AlPt2CdBa (space group I-4m2), on the lattice of BaCdPt2In by PBEsol (remark: doubtful: it relaxed to a cell whose proportions differ from the given one's by over 8%) -> lowest ω_opt(Γ) (< 0 if imaginary) 57.28 cm^-1
HgLi2SI2 (space group Cmc21) by r2SCAN+rVV10 -> average Bader charge of Li 0.89 e, average Bader charge of Hg 0.56 e, average Bader charge of S -0.74 e, average Bader charge of I -0.81 e
CdYFrS3 (space group Cmcm) by r2SCAN+rVV10 -> average Bader charge of Fr 0.83 e, average Bader charge of Y 2.04 e, average Bader charge of Cd 0.78 e, average Bader charge of S -1.22 e
orthorhombic BiInO3(110) on tetragonal Mg2NF(001) by r2SCAN+rVV10 -> W_sep 1.03 J/m^2, shortest interatomic distance across the interface 1.97 Å, interface dipole (ID) -0.23 eV
UPa2Rb3Se6 (space group C2/m) by r2SCAN+rVV10 -> Pa-site μ_spin magnitude (incl. SOC) 1.15 μB, total spin magnetic moment with spin-orbit coupling 3.51 μB per formula unit
InRuSc (space group Cmcm), 99Ru Mössbauer effect by r2SCAN -> isomer shift at Ru nuclei with respect to a metallic Ru absorber -0.50 mm/s, nuclear quadrupole coupling constant of ruthenium 0.19 mm/s, Vzz(Ru) 2.39 ×10²¹ V/m², asymmetry parameter η of the Ru EFG tensor 0.22
KGe2N3 (space group Cmc21) by evGW0 -> calculated band-gap energy 3.79 eV
Sn3Ir2RhY3 (space group P-62m) by r2SCAN -> volume 21.0 Å^3/atom
Cs2PuAs2O6 (space group C2/m) by r2SCAN+rVV10 -> single-layer ionization energy (IE) 4.41 eV, monolayer electron affinity 3.22 eV, monolayer total magnetic moment 4 μB per formula unit, out-of-plane distance between a layer's outermost nuclei 3.93 Å, interlayer distance in the bulk crystal 7.11 Å, shortest interlayer contact 3.70 Å
Al3Ga5As7Sb (space group Pm), Sn incorporated on the Al sublattice (Sn_Al) (site 1 of 3), 1 in 6 by MS-PBEl (remark: doubtful: it includes the strain energy of another functional's geometry) -> energy of substitution 1.67 eV
Cu2MgV2O8 (space group P21/c) by HSE06 -> largest unsigned sphere-projected magnetic moment among copper sites 0.75 μB
Ca2MnAsO6 (space group P21/m) by r2SCAN+U -> calculated minimum vertical gap between the valence and conduction bands 1.57 eV
NaMg3H2As3O12 (space group C2/c) by HSE06 -> calculated minimum vertical gap between the valence and conduction bands 5.75 eV, bandgap calculated with spin–orbit coupling (SOC) 5.69 eV
manganese monotelluride (space group Cmc21) by r2SCAN -> largest atomic spin magnetic moment 4.477 μB [expt.: MnTe (NiAs type, P63/mmc): ordered moment 5 μB (for Mn)]
Mo2Sc (space group Fd-3m) by r2SCAN -> unscreened Drude ħω_p 5.70 eV, lowest-energy plasmon 10.20 eV, plasmonic figure of merit −ε′/ε″ at 633 nm 0.18, αs (opaque sample) 32 %, light transmittance τv of a 10 nm layer 13 %, average imaginary part of the interband relative permittivity (800–2500 nm) 48
NiTa2Ge (space group P-1) by r2SCAN -> unscreened Drude ħω_p 2.72 eV, minimum unscreened plasma energy over polarizations 2.52 eV, lowest-energy plasmon 20.31 eV, αs (opaque sample) 45 %, light transmittance τv of a 10 nm layer 23 %, hyperbolic window width 0.00 eV
Al2GaP3 (space group Imm2), +1% uniaxial strain along [100] by GFN1-xTB (tight binding) -> volume 21.8 Å^3/atom
rhombohedral lanthanum gallium oxide, at 15 GPa by AM05 -> volume 11.0 Å^3/atom [expt.: LaGaO3 (R-3c) at ambient pressure: volume 11.91 Å³/atom (diffraction)]
RhRuNiTi (space group Pmmm) by r2SCAN -> worst-axis resistivity scaling figure of merit ρ0 × λ 8.42 ×10⁻¹⁶ Ω m²
TlNa3K2O4 (space group Pnnm) by r2SCAN -> volume 16.9 Å^3/atom
cubic barium silicide, Al incorporated on the Si sublattice (Al_Si), 1 in 32 by HSE06 -> energy of substitution 0.31 eV
Co2Fe3 (space group R-3m) by r2SCAN -> 11 component of the elastic stiffness tensor in Voigt notation 360 GPa, 12 component of the elastic stiffness tensor in Voigt notation 124 GPa, 13 component of the elastic stiffness tensor in Voigt notation 98.8 GPa, 33 component of the elastic stiffness tensor in Voigt notation 377 GPa, 44 component of the elastic stiffness tensor in Voigt notation 91.1 GPa, 14 component of the elastic stiffness tensor in Voigt notation -29.8 GPa
Cu2BeGeTe3Se (space group P1) by HSE06 -> volume 24.3 Å^3/atom
PtPdRuTa (space group Pmmm) by r2SCAN -> intraband plasma frequency 4.50 eV, rms Fermi velocity ⟨v_F²⟩^(1/2) 4.19 ×10⁵ m/s, λ × ρ0 11.6 ×10⁻¹⁶ Ω m², lowest plasma frequency ωp 3.85 eV, maximum plasma frequency 5.55 eV, resistivity scaling figure of merit ρλ for the best axis 6.99 ×10⁻¹⁶ Ω m²